First-principles data

[PBEsol] MgSc (R-3m): linear CTE α_avg (300 K) = 14.04 ppm/K, Grüneisen γ(300 K) = 1.242, C_p at 300 K = 48.98 J/(mol K), entropy at 298.15 K = 64.50 J/(mol K)
[PBEsol] B2 NiAl (Pm-3m): linear CTE α_avg (300 K) = 11.79 ppm/K, Grüneisen γ(300 K) = 1.927, C_p at 300 K = 45.88 J/(mol K), entropy at 298.15 K = 51.02 J/(mol K); vs experiment: linear thermal expansion coefficient = 15 10⁻⁶/K, heat capacity = 45.9 J/(mol K) (300 K), standard entropy = 54.1 J/(mol K) (cubic, 298 K)
[PBEsol] half-Heusler NbFeSb: linear CTE α_avg (300 K) = 6.526 ppm/K, Grüneisen γ(300 K) = 1.620, C_p at 300 K = 69.09 J/(mol K), entropy at 298.15 K = 83.10 J/(mol K); vs experiment: linear thermal expansion coefficient = 8 10⁻⁶/K (powder, 300 to 1073 K, high-temperature XRD in He)
[PET-OMAD-S (machine-learned potential)] KNa3Mg4Sb4 (potassium sodium magnesium antimonide) (I4mm): linear CTE α_avg (300 K) = 28.32 ppm/K, Grüneisen γ(300 K) = 1.548, C_p at 300 K = 297.8 J/(mol K), entropy at 298.15 K = 469.1 J/(mol K)
[PBEsol] HfZr3C4 (Pm-3m): linear CTE α_avg (300 K) = 5.426 ppm/K, Grüneisen γ(300 K) = 1.587, C_p at 300 K = 151.52 J/(mol K), entropy at 298.15 K = 136.88 J/(mol K)
[PBEsol] antifluorite Li2Te: linear CTE α_avg (300 K) = 23.71 ppm/K, Grüneisen γ(300 K) = 1.165, C_p at 300 K = 68.91 J/(mol K), entropy at 298.15 K = 89.31 J/(mol K)
[PBEsol] Ta (Im-3m): linear CTE α_avg (300 K) = 6.625 ppm/K, Grüneisen γ(300 K) = 1.761, C_p at 300 K = 25.43 J/(mol K), entropy at 298.15 K = 41.26 J/(mol K); vs experiment: linear thermal expansion coefficient = 6.5 10⁻⁶/K (300 K, experiment column), Grüneisen parameter = 1.75 (293 K, from expansion), heat capacity = 25.7 J/(mol K) (bcc, 293 K), standard entropy = 9.9 cal/(mol K) (298 K)
[PET-OMAD-S (machine-learned potential)] Na (Im-3m), at 6 GPa: linear CTE α_avg (300 K) = 23.38 ppm/K, Grüneisen γ(300 K) = 1.090, C_p at 300 K = 24.59 J/(mol K), entropy at 298.15 K = 39.28 J/(mol K); vs experiment: Na (Im-3m) at ambient pressure: Grüneisen parameter = 1.25 (293 K, from expansion), heat capacity = 28.2 J/(mol K) (300 K), standard entropy = 51.3 J/(mol K) (298.15 K, evaluated compilation); Na (bcc, Im-3m) at ambient pressure: linear thermal expansion coefficient = 70.2 10⁻⁶/K (293 K)